Calculated properties

## EuOI in P4/nmm, #129
r2SCAN+rVV10 results
magnetic moment on the europium atom: 6.04 μ_B
magnetic moment on the oxygen atom: -0.14 μ_B
magnetic moment on the iodine atom: -0.10 μ_B

## EuCeF6 in Amm2, #38
r2SCAN results
magnetic moment on the cerium atom: 0.66 μ_B
magnetic moment on the europium atom: 6.19 μ_B

## MnPd5Sn in P4/mmm
r2SCAN results
magnetic moment on the manganese atom: 4.20 μ_B

## Rb5IrO6 in C2/m
r2SCAN results
magnetic moment on the iridium atom: 0.78 μ_B

## PdV6Si in Pm-3, #200
r2SCAN results
magnetic moment on the vanadium atom: 0.29 μ_B
magnetic moment on the palladium atom: 0.12 μ_B

## Co5Fe2Ti in I4/mmm, #139
r2SCAN results
magnetic moment on the titanium atom: -0.59 μ_B
magnetic moment on the iron atom: 3.05 μ_B

## CrScKBr6 in C2/c, #15
r2SCAN+U+rVV10 results
magnetic moment on the chromium atom: 3.57 μ_B

## IrCaSr3O6 in R-3c, #167
r2SCAN results
magnetic moment on the iridium atom: 0.47 μ_B

## Np2Rb5F12 in P-1, #2
r2SCAN+U results
magnetic moment on the neptunium atom: 3.01 μ_B

## CuAg2P4O12 in C2/c, #15
r2SCAN+U results
magnetic moment on the copper atom: 0.77 μ_B

## TaCr2Na2Se6 in C2/m, #12
r2SCAN results
magnetic moment on the chromium atom: 3.03 μ_B
magnetic moment on the tantalum atom: 0.54 μ_B

## PuAgNaBr6 in P-31c, #163
r2SCAN+U results
magnetic moment on the plutonium atom: 4.09 μ_B
magnetic moment on the bromine atom: -0.04 μ_B

## RhMn3Sc2Si4 in P-4m2, #115
r2SCAN results
magnetic moment on the scandium atom: -0.06 μ_B
magnetic moment on the rhodium atom: -0.09 μ_B

## FeHfC in P-62m, #189
r2SCAN results
magnetic moment on the hafnium atom: -0.03 μ_B

## MnMoF5 in C2/c
r2SCAN+U results
magnetic moment on the manganese atom: 4.16 μ_B
magnetic moment on the molybdenum atom: -1.70 μ_B

## Cr2P5O16 in P2/c
r2SCAN results
magnetic moment on the chromium atom: 2.07 μ_B

## RbFeRuCl6 in C2
r2SCAN+U+rVV10 results
magnetic moment on the iron atom: 3.62 μ_B
magnetic moment on the ruthenium atom: 0.72 μ_B

## Fe2Mn3Si3 in P63/mcm, #193
r2SCAN results
magnetic moment on the manganese atom: 3.20 μ_B
magnetic moment on the iron atom: 1.89 μ_B
magnetic moment on the silicon atom: -0.15 μ_B
observed: ordered moment 1 μB (for Mn, 20 K, neutron powder diffraction); Fe2Mn3Si3 (alloy, P63/mcm): ordered moment 0.83 μB (for Fe, 20 K, neutron powder diffraction)

## PuHg2F4 in C2/m, #12
r2SCAN+U results
magnetic moment on the plutonium atom: 3.92 μ_B

## NpF3 in P63/mmc
r2SCAN+U results
magnetic moment on the neptunium atom: 3.52 μ_B

## CsCuMnSe3 in P21/m
r2SCAN+rVV10 results
magnetic moment on the copper atom: -0.06 μ_B
magnetic moment on the manganese atom: 3.51 μ_B

## Ag2EuBaP2 in P-3m1, #164
r2SCAN results
magnetic moment on the europium atom: 6.85 μ_B
magnetic moment on the phosphorus atom: -0.03 μ_B

## GaZn2Fe5 in I4/mmm, #139
r2SCAN results
magnetic moment on the zinc atom: -0.08 μ_B
magnetic moment on the gallium atom: -0.13 μ_B

## NpFr3F6 in C2/m, #12
r2SCAN+U results
magnetic moment on the neptunium atom: 3.44 μ_B